DFT results

| Crystal | Symmetry | System | Theory | Remark | Result | measured |
|---|---|---|---|---|---|---|
| Cu₂Rb₂S₄Ti | P4₂/mcm | F substitutional on S | r²SCAN with HSE06 band edges | further charges may be stable | zero-phonon line energy E_ZPL for capture of a hole by the defect with charge 0 1.57 eV; Franck–Condon relaxation energy on hole trapping by the 0 charge state 0.36 eV; average phonon energy ⟨ħω⟩ for hole trapping at a defect of charge 0 36 meV; lower bound on the Huang–Rhys factor S for hole capture in charge state 0 10.0; classical barrier for nonradiative hole capture in charge state 0 1.01 eV; luminescence peak if a centre of charge 0 captures a hole radiatively 1.21 eV | - |
| BaGeLi₂S₃Se | Cm | - | DFT-PBEsol | - | calculated band gap Eg 1.75 eV | - |
| As₃La₂Pt₄Zn | P-4m2 | - | DFT-r2SCAN | - | ε2^inter(3 eV) 12; ε2^inter(5 eV) 8.2 | - |
| NO₃Sc₃ | P2₁/m | - | DFT-r2SCAN | - | mean atoms-in-molecules (AIM) basin volume for Sc 8.6 Å³; mean atoms-in-molecules (AIM) basin volume for O 13.6 Å³; mean atoms-in-molecules (AIM) basin volume for N 13.9 Å³ | - |
| La4Au3Ge | Pmm2 | - | TM | - | density of states within about 0.4 eV of the Fermi energy 0.931 states/eV per atom | - |
| CsHSe | P2₁/m | - | rSCAN | - | hole effective mass mh* harmonically averaged over directions 1.042 mₑ | - |
| O₅Pr₉Sb₅ | P4/n | - | r²SCAN+rVV10 | - | intensity reflection coefficient at 450 nm 34 %; intensity reflection coefficient at 550 nm 37 %; intensity reflection coefficient at 633 nm 34 %; intensity reflection coefficient at 650 nm 33 % | - |
| Be₃Mn₄O₁₂SSi₃ | P-43n | - | DFT-HSE06 | in its own antiferromagnetic order | total magnetic moment per atom 0.00 μ_B/atom | - |
| C₅H₄N₂O₃Te₂ | P-1 | - | r²SCAN0 | - | calculated direct band gap 3.757 eV | - |
| BeMgS₂ | P-4m2 | - | DFT-r2SCAN | - | elastic constant C11 134 GPa; elastic constant C12 27.1 GPa; elastic constant C13 58.9 GPa; elastic constant C33 126 GPa; elastic constant C44 39.0 GPa; elastic constant C66 19.9 GPa | - |
| amorphous Ge26Te66S8 | - | - | DFT-r2SCAN | a learned potential made the glass | dielectric constant κ (static) 22.824 | - |
| Al₂NiS₄ | Imma | - | DFT-r2SCAN | - | nearest-neighbour Ni–S distance 2.28 Å; nearest-neighbour Al–S distance 2.39 Å | - |
| AlY₂Zn | P4/mmm | - | DFT-r2SCAN | - | C13 52.70 GPa; C33 100.0 GPa; C44 64.61 GPa; Voigt-Reuss-Hill Poisson ratio ν_VRH 0.235; longitudinal wave velocity of the polycrystalline aggregate 5.045 km/s; vt (polycrystal) 2.970 km/s | - |
| Au₂Gd₅Sb | I4/mcm | (101) face, top layer a half-occupied layer of Gd, then Gd and Au | DFT-r2SCAN | - | magnetic moment within the atomic spheres of the uppermost Gd atoms 7.50 μB | - |
| yttrium vanadate | I4₁/amd | +0.5% strain applied along the [001] axis | DFT-PBEsol | - | lowest zone-centre optic mode frequency (negative when imaginary) 89.15 cm^-1; κl,avg (300 K) 7.686 W/(m·K); lattice thermal conductivity perpendicular to the c axis at room temperature 6.751 W/(m·K); c-axis κ_lat at room temperature 9.558 W/(m·K); Tr(κL)/3 at room temperature with zero isotopic mass variance 7.694 W/(m·K) | YVO4 (I41/amd): thermal conductivity 7 W/(m K) (single crystal, along a, undoped, approximate literature average); unstrained YVO4 (I41/amd): thermal conductivity 8.9 W/(m K) (in the basal plane, 295 K, quasi-one-dimensional flash method), thermal conductivity 12.1 W/(m K) (along c, 295 K, quasi-one-dimensional flash method) |
| Pt(111) on top of LiNbO₃(11−20) | - | - | r²SCAN+rVV10 | - | metal–substrate distance 1.97 Å | - |
| AsCa₂MgP | Cmc2₁ | - | DFT-r2SCAN | - | bulk modulus K 51 GPa | - |
| 1T-titanium disulphide | - | - | r²SCAN+rVV10 | - | Ti 3d electron count per atom (filled states) 2.6; S 3p electron count per atom (filled states) 4.5; centre of gravity of the occupied S 3p states with respect to the top of the valence band -3.02 eV | - |
| bixbyite diindium trioxide | - | complex of an In vacancy and H at an interstitial site | DFT-r2SCAN | - | pairing energy for (V_{In}–Hᵢ)²⁻ formed from V_{In}³⁻ + Hᵢ¹⁺ (positive = bound) 2.64 eV | - |
| marcasite iron ditelluride | Pnnm | - | DFT-PBEsol | - | total magnetic moment per atom 0.00 μ_B/atom | - |
| F₄La₂S₂Sr | I4/mmm | - | DFT-r2SCAN | - | one-dimensional r.m.s. amplitude of vibration of strontium atoms at 298 K 0.078 Å; one-dimensional r.m.s. amplitude of vibration of lanthanum atoms at 298 K 0.075 Å; one-dimensional r.m.s. amplitude of vibration of sulfur atoms at 298 K 0.083 Å; one-dimensional r.m.s. amplitude of vibration of fluorine atoms at 298 K 0.105 Å | - |
| interface between MoSi₂ and Si(111), with S segregation | - | - | r²SCAN with HSE06 band edges | this method failed its lab check | ΦBn 0.42 eV; ΦBp 0.70 eV | - |
| Al₆Ga₂Rh | P-62m | - | DFT-r2SCAN | - | elastic constant C11 189 GPa; elastic constant C12 54.5 GPa; elastic constant C13 65.4 GPa; elastic constant C33 103 GPa; elastic constant C44 41.3 GPa | - |
| Zr4MnCu | I422 | (110) surface | DFT-r2SCAN | - | surface energy γ 1.80 J/m2 | - |